First-principles data

| crystal | space group | system | theory | result | measured |
|---|---|---|---|---|---|
| PdTe2 | P-3m1 | at 0.5 GPa | DFT (PBEsol) | V/N 23.7 Å3/atom | PdTe2 (P-3m1) at ambient pressure: volume = 23.90 Å³/atom (113 K, diffraction) |
| monoclinic VNiPt7Cu | Pm, no. 6 | - | r2SCAN meta-GGA | largest site-resolved magnetic moment 1.62 Bohr magnetons; magnetic polarization J 0.00 T; absolute value of the spin polarization at EF 0.0 %; E(lowest non-FM order) − E(FM) -55 meV per magnetic atom | - |